Calculated properties

r2SCAN+rVV10 gives PbBeF4 in I-42m a volume of 14 Å³/atom. When PbBeF4 (Pnma) is measured, the volume is 12.91 Å³/atom (diffraction).
DFT-r2SCAN predicts that CsLiPbS2 in I-4m2 has a volume of 31 Å³/atom.
rigid-ion Morse (force field) gives ordered SrZr0.5Ti0.5O3 in Pmm2, orthorhombic (under 8 GPa) (remark: doubtful) a volume of 13 Å³/atom.
MACE-MPA-0 (machine-learned potential) predicts that zinc-blende CdS (+1.5% isotropic strain within the (110) plane) has a volume of 27 Å³/atom. Experiment gives unstrained CdS (F-43m) a volume of 24.81 Å³/atom (diffraction).
DFT-r2SCAN predicts that EuRe4B4 in P42212 has a volume of 13 Å³/atom.
r2SCAN+rVV10 predicts that MgInAlTe4 (magnesium indium aluminum telluride) in I-4, tetragonal has a volume of 33 Å³/atom.
PET-OMat-S (machine-learned potential) predicts that Cr2In intermetallic in I4/mmm, tetragonal has a volume of 15 Å³/atom.
r2SCAN+U predicts that CrOF2 in Cc, monoclinic has a volume of 11 Å³/atom.
r2SCAN+rVV10 predicts that HfTe3 (hafnium telluride) in P2_1/m, monoclinic has a volume of 29 Å³/atom.
DFT-PBEsol gives Hf2CB in R-3m a volume of 13 Å³/atom.
DFT-r2SCAN gives KNi2S3 (potassium nickel sulfide) in P-3m1, trigonal a volume of 21 Å³/atom.
DFT-r2SCAN predicts that CsAuCd4As2 (cesium gold cadmium arsenide) in R-3m, rhombohedral has a volume of 28 Å³/atom.
DFT-r2SCAN gives LaPd2Ge2 (lanthanum palladium germanide) in I4/mmm, tetragonal a volume of 19 Å³/atom.
DFT-PBEsol predicts that AuCu3-type YIn3 in Pm-3m (+1% biaxial strain in the (001) plane) has a volume of 24 Å³/atom. As measured, unstrained YIn3 (Pm-3m) has a volume of 24.33 Å³/atom (diffraction).
PET-OMAD-S (machine-learned potential) predicts that V in Im-3m, cubic (under 3 GPa) has a volume of 13 Å³/atom. Experiment gives V (Im-3m) at ambient pressure a volume of 13.83 Å³/atom (diffraction).
DFT-r2SCAN predicts that LiScZrO4 in Imma has a volume of 13 Å³/atom.